When Ti2BN (space group #63) (applied [100]–[010] shear of +1.5%) is calculated with GGA-PBEsol, the softest optical mode frequency at q = 0 (negative if unstable) is 176.8 1/cm.

We ran r2SCAN+rVV10 on RhZn3As3 (space group #29) and found that its ΔHf is -0.17 eV per atom.

We ran r²SCAN on ordered In0.75Ga0.25P (space group #215) and found that its highest electromechanical coupling k² in the thickness-shear mode is 0.0 %, its largest effective transverse piezoelectric coefficient of a clamped film is 0.04 C/m2 and its maximum piezoelectric energy-harvesting figure of merit (FOM) is 0 GPa.

We ran r2SCAN+rVV10 on lithium carbide (space group #71) and found that its atomic volume is 11.6 Å³ per atom. Measurements on it find a volume of 11.99 Å³/atom (diffraction).

We ran r2SCAN+rVV10 on Ba2PdNpS6 (space group C2/m) and found that its occupied Np 5f band center relative to the valence band maximum is -1.05 eV, its 3p-projected electron count per S site in the occupied bands is 4.7 and its occupied S 3p band center relative to the valence band maximum is -2.53 eV.

We ran r2SCAN with HSE06 band edges on a Si-for-N substitution in aluminum nitride (space group #136) (remark: further charges may be stable) and found that its ZPL energy for hole capture by the -1 charge state is 3.13 eV, its relaxation energy E_rel (hole capture, initial charge -1) is 0.70 eV, its mean energy of the phonons coupled to hole capture by a centre of charge -1 is 72 meV, its Huang–Rhys factor (lower bound) for hole capture in the -1 charge state is 9.7 and its luminescence band maximum for radiative capture of a hole by the defect with charge -1 is 2.43 eV.

When K2TeBr4 (space group #139) is calculated with r2SCAN+rVV10, the ab-plane effective electron mass is 0.42 m₀ and the electron mass parallel to the c-axis is 5.4 m₀.

We ran r²SCAN on Ga2PBr3 (space group #122) and found that its bulk modulus B is 19 GPa.

We ran r²SCAN on TiTaMn2 (space group #123) and found that its electric field gradient Vzz at Ti is -0.34 ×10²¹ V/m², its EFG asymmetry (Ti) is 0.00, its Ti quadrupolar coupling magnitude is 2.06 MHz, its highest NQR transition frequency for Ti is 0.441 MHz, its electric field gradient Vzz at Ta is 2.09 ×10²¹ V/m² and its EFG asymmetry (Ta) is 0.00.

We ran r²SCAN on TbHg (space group #221) and found that its ΔHf is -0.59 eV per atom.

We ran r2SCAN+SOC on a neutral Sr-on-Pt antisite defect (site 1 of 3) in Sr2Pt4Zn3In (space group #115) (pure-element reservoirs, 30-atom supercell) (remark: doubtful: it includes the strain energy of another functional's geometry) and found that its defect formation enthalpy ΔHf is 2.28 eV.

We ran r2SCAN+rVV10 on TlCaSCl (space group R3m) and found that its valence-band hole effective mass within the ab plane is 1.6 m₀ and its m*h,∥c is 0.42 m₀.

When tetragonal MnPd(001) grown on cubic PbS(100) is calculated with r2SCAN+rVV10 (remark: this method failed a lab check: work of separation), the ideal work of separation is 1.33 J m⁻².

When Sr2CuAu4Si3 (space group P-4m2) is calculated with r²SCAN, the spectral reflectance R(λ) at 450 nm is 59 %, the spectral reflectance R(λ) at 550 nm is 53 %, the spectral reflectance R(λ) at 633 nm is 53 % and the spectral reflectance R(λ) at 650 nm is 53 %.

When ordered CoAs0.25P0.75 (space group #11) is calculated with r²SCAN, the ΔHf is -0.42 eV per atom.

When NaBrF2 (space group #166) is calculated with HSE06+BSE, the EB of the lowest-lying direct exciton is 2.663 eV.

We ran HSE06 on MgAl2Si6O16 (space group #1) and found that its theoretical smallest direct gap is 6.37 eV and its theoretical energy gap including spin-orbit interaction is 6.37 eV.

When a missing Se atom in Cu3POSe3 (space group #8) (Wyck. 2a, frac. coords. 1.0 0 0.36, most defect-favoring growth limit) is calculated with r2SCAN with HSE06 band edges (remark: further charges may be stable), the formation energy (charge 0, Fermi level at VBM) is 1.38 eV.

We ran MACE-MPA-0 (machine-learned potential) on RbBiSeTe (space group #160) and found that its softest optical mode frequency at q = 0 (negative if unstable) is 47.15 1/cm.

When Nb2CoMo6 (space group #12) is calculated with GGA-PBEsol, the theoretical band gap Eg is 0.00 eV.

When LaYPd4Si4 (space group #123) is calculated with r²SCAN (remark: metallic, and in good metals electrons carry most of the heat), the Pugh ratio (K/G) is 2.30, the longitudinal acoustic velocity is 5.43 km/s, the transverse sound velocity is 2.85 km/s, the vm is 3.19 km/s, the Debye characteristic temperature is 365 K and the minimum lattice thermal conductivity is 0.91 W/m-K.

We ran LDA+U on PtNi3O6 (space group #146) (+3% equibiaxial strain in (0001)) and found that its magnetic moment per atom is 0.00 Bohr magnetons per atom.

We ran r²SCAN on yttrium borate (space group #62) and found that its magnetic moment per atom is 0.00 Bohr magnetons per atom.

When ordered W0.75Mo0.25Cr (space group #123) is calculated with r²SCAN, the bulk modulus B is 278 GPa.

We ran r²SCAN on Fe4Pt5Cu (space group #123) and found that its density of states at the Fermi level is 0.59 per eV per atom.

We ran r²SCAN on an atomically thin sheet of manganese disulfide and found that its E_vac − E_VBM is 6.02 eV.

We ran r²SCAN on the W3Fe2Si3(21-30) surface (space group #193) and found that its E_vac − EF is 4.92 eV.

We ran r²SCAN on Sr2MnO3Cl (space group #129) and found that its theoretical Eg (insulating spin channel) is 3.10 eV.

When SiO2/4H-SiC(0001) junction with an interfacial Cu interstitial (incorporated dose: 1.74x10^14 at/cm2) is calculated with HSE06 (remark: an idealized interface; this method failed its lab check), the segregation energy E_seg referenced to 4H-SiC bulk (negative = favors interface) is -3.27 eV.

We ran r²SCAN on Cu2MgSiSe2S2 (space group #42) (T = 600 K) and found that its 50% quantile of the κL-weighted phonon frequency distribution is 36 1/cm and its 90% quantile of the κL-weighted phonon frequency distribution is 117 1/cm.

We ran diffusion Monte Carlo on cohesion (with LDA's fixed nodes) on K3AlO3 (space group #12) and found that its cohesive energy E_coh from diffusion quantum Monte Carlo is 4.23 eV per atom.

When BeAl2SiN4 (space group I-4) is calculated with r2SCAN+rVV10, the atomic volume is 9.3 Å³ per atom.